C4H12FNO4Os (Aem2) by r2SCAN+rVV10 → ΔE_hull 310 meV per atom, atomization energy per atom 4.17 eV/atom, D_calc 2.76 g cm⁻³, formation energy with SOC -0.498 eV/atom
scandium tellurate (Sc2TeO6) (P4_2/mnm), N replacing O, Wyckoff 8j, x = 0.31, y = 0.31, z = 0.35 by HSE → (0/+1) donor level above the valence band 0.71 eV, (0/+1) donor level below the conduction band 3.63 eV, (-1/0) acceptor level above the valence band 2.19 eV, (-1/0) acceptor level below the conduction band 2.16 eV
MgHf15Ge16 (Cm) by r²SCAN → heat of formation -0.63 eV/atom
SrInAlTe4 (P4/nbm) by r²SCAN → r2SCAN band gap before spin-orbit correction 1.13 eV
W2Mo2Ni (P1) by r²SCAN → heat of formation 0.21 eV/atom
Bi2ZnO4 (Cc) by r2SCAN+rVV10 → calculated electronic band gap 1.09 eV
Sr2Cu5Zn4 (Fmmm) by r²SCAN → Zn quadrupolar coupling constant CQ (absolute value) 12.8 MHz, highest nuclear quadrupole resonance frequency of zinc 3.68 MHz
SrErCuS3 (Cmcm) by r2SCAN shifted to the HSE06 gap (remark: 4f levels left out) → calculated absorption onset energy minus bandgap 0.72 eV, energy at which direct absorption first reaches 10 per micrometre 4.08 eV, coefficient of direct absorption for 589 nm light 0.00 per μm, ideal solar cell efficiency for a 0.5 μm thick absorber with direct absorption only 4.7 %
YHfInGa (F-43m) by r²SCAN → electronic density of states near the Fermi level (within about 0.2 eV) 0.902 states/eV per atom, average electron speed at the Fermi level 3.971 10⁵ m/s
CrMoB3 (Amm2), 1 + 1 superlattice by MACE-MPA-0 (machine-learned potential) → heat of formation -0.40 eV/atom
CaNd5In3 (10-10) surface (P-62m) by r²SCAN → r2SCAN molecular adsorption energy of H2O -0.97 eV
Ruddlesden–Popper Li2SrNb2O7 (Cmcm) by r²SCAN → volume 11.7 Å3/atom [lab value: volume = 11.74 Å³/atom (diffraction)]
Fe8O9(OH)6 (C2/m) by r2SCAN+U+rVV10 → heat of formation -1.49 eV/atom
Fd-3m Si(110) on I-42d ZnSnP2(110) by r2SCAN+rVV10 → interfacial work of separation 2.51 J/m^2, shortest interatomic distance across the interface 2.28 Å, interfacial dipole 0.176 eV
MgAu14Ge (Amm2) by r²SCAN → D(EF) 0.33 per eV per atom
RbPbSb (P63mc) by r2SCAN+rVV10 → rubidium 4p occupation number per atom 6.0, centroid of the occupied Rb 4p PDOS (E_VBM = 0) -12.35 eV, lead 6s occupation number per atom 1.8, centroid of the occupied Pb 6s PDOS (E_VBM = 0) -8.39 eV, lead 6p occupation number per atom 2.5, centroid of the occupied Pb 6p PDOS (E_VBM = 0) -2.32 eV
K3B6O10Br (R3m) by r2SCAN shifted to the HSE06 gap → n(E ⊥ c) at 589 nm 1.62, refractive index nc at 589 nm 1.58
rock-salt nickel monoxide by r2SCAN+U → mean linear expansion coefficient α at 100 K 3.3 10⁻⁶/K, mean linear expansion coefficient α at 200 K 7.7 10⁻⁶/K, mean linear expansion coefficient α at 300 K 9.8 10⁻⁶/K, mean linear expansion coefficient α at 400 K 10.7 10⁻⁶/K, mean linear expansion coefficient α at 500 K 11.2 10⁻⁶/K, mean linear expansion coefficient α at 700 K 11.6 10⁻⁶/K [lab value: linear thermal expansion coefficient = 13.5 10⁻⁶/K (NaCl type, mean coefficient on heating, labelled alpha-1000)]
YMg3Pt (P2_1/m) by r²SCAN (remark: metallic, and in good metals electrons carry most of the heat) → K/G 2.54, speed of sound (longitudinal) 4.07 km s⁻¹, transverse elastic wave velocity vt 2.07 km s⁻¹, average sound velocity 2.32 km s⁻¹, θD 245 K, minimum lattice contribution to the thermal conductivity 0.58 W/(m K)
ZnO0.073Se0.927 (F-43m), statistically disordered mixed crystal by HSE → calculated electronic band gap 1.95 eV
Fr3Cu3As2 (R-3m) by r2SCAN+rVV10 → in-plane (ab) electron effective mass 0.48 m_0, effective mass of electrons along the crystallographic c axis 0.40 m_0
Sr2Ga2GeO7 (P2_1) by DD-r2SCANH with spin-orbit coupling → calculated electronic band gap 6.56 eV
MnTiTe3 (R-3) by r2SCAN+rVV10 → elastic tensor component C15 1.7 GPa
Ni3P (100) [I-4]/Li3TaO4 (001) [C2/c], coincidence cell 2 by r2SCAN+rVV10 → shortest interatomic distance across the interface 1.89 Å, interfacial dipole 0.998 eV